Simulation summary

Q: What does DFT (PBEsol) give for CdS in Pmmn, orthorhombic?
A: The lowest optical phonon at the zone centre (negative if imaginary) is 30.21 cm⁻¹, the mean lattice thermal conductivity at 300 K is 3.414 W/(m K) and the mean lattice thermal conductivity at 300 K with a single isotope of each element is 3.457 W/(m K).
In experiments on CdS (P63mc), the thermal conductivity is 16 W/(m K) (300 K).

Task: estimate the HSE06+D3 result for Mg2BrI3 in Pm (-1.5% uniaxial strain along [010]).
Answer: lowest optical phonon at the zone centre (negative if imaginary) 64.44 cm⁻¹